Calculated properties

[HSE06+D3] SbSiTe₃ in #12: calculated electronic band gap = 0.66 eV; vs measured: SbSiTe3 (R-3): band gap 0.6 eV (powder, optical absorption edge)
[r2SCAN] LaNi2Ga in R-3m: colour parameter L* = 79, CIELAB a* (+ red, − green) = 2, colour coordinate b* = 3, chroma (C*_ab) = 3
[PBEsol] Zn₃Ga₂Se₆ in #146: calculated E_g (direct) = 1.180 eV
[r2SCAN with HSE06 band edges] ScAl₇N₈ in #8, Al vacancy (V_{Al}), 2a site (0.51, 0, 0.01), most favorable growth conditions for the defect (remark: further charges may be stable): ΔE_f(q = +3) with the Fermi energy at the VBM = 3.59 eV, ΔE_f(q = +2) with the Fermi energy at the VBM = 4.76 eV, ΔE_f(q = +1) with the Fermi energy at the VBM = 6.21 eV, ΔE_f(q = 0) with the Fermi energy at the VBM = 7.46 eV, ΔE_f(q = -1) with the Fermi energy at the VBM = 8.98 eV, ΔE_f(q = -2) with the Fermi energy at the VBM = 11.34 eV
[r2SCAN] Rb₃Ac₂PuO₆ in #12: formation energy = -2.71 eV/atom
[HSE06] PtCuAl₂ in #67: calculated electronic band gap = 0.00 eV
[HSE06] a-AlNO (atomic ratio Al:N:O = 42.9:14.3:42.9), O-on-N antisite (O_{N}), site-averaged (remark: this method missed its lab check in oxides; a learned potential made the glass; only 3 of 6 sites gave a value): ε_vert(0→+1) − E_VBM = 2.26 eV, E_c − E_vert(0→+1) = 2.19 eV
[r2SCAN shifted to the HSE06 gap + spin-orbit coupling] SrBiO(BO3) in P21/c: n(0) = 1.98, high-frequency dielectric constant = 3.91, refractive index at a wavelength of 589 nm = 2.03, zero-frequency electronic birefringence Δn(0) = 0.088, 589 nm birefringence = 0.101, Abbe number (ν_d) = 24
[B3LYP] SmPO₄ in #14: static dielectric constant κ = 11.5; vs measured: static permittivity 11.1 (ceramic, at microwave frequency)
[r2SCAN] ZrV₂B₂ in #139: formation energy = -0.68 eV/atom
[HSE06] Li₅CuS₃ in #119: calculated electronic band gap = 3.43 eV
[r2SCAN] BaCuSn₂S₄ in #63: unscreened Drude plasma frequency ħω_p = 2.30 eV, unscreened plasma energy (minimum over polarisation directions) = 1.84 eV, lowest bulk plasmon energy = 13.93 eV, interband absorption onset energy = 0.41 eV, total solar absorptance of an opaque surface = 69 %, T_lum (film thickness 10 nm) = 59 %
[r2SCAN] BaSrGa in C2/m: Sr–Ga nearest-neighbor distance = 3.31 Å, Ba–Ga nearest-neighbor distance = 3.50 Å
[r2SCAN with HSE06 band edges] Ag2HgGeS4 in Pc, Hg on Ag's site, site 2a at 0.23 0.32 0.75, in the growth that favours it most: ΔE_f(q = +1) with the Fermi energy at the VBM = -0.83 eV, ΔE_f(q = 0) with the Fermi energy at the VBM = 0.69 eV, ΔE_f(q = -1) with the Fermi energy at the VBM = 2.55 eV
[r2SCAN+rVV10] Ba₂PdS₃ (101) surface in #71, Ba-terminated, with S beneath: Δz of surface Ba (positive away from the slab center) = -0.23 Å
[SCAN+rVV10] FePt in #221 (remark: not the ground state): formation energy = -0.28 eV/atom; vs measured: FePt (P4/mmm): formation enthalpy -45.9 kJ/mol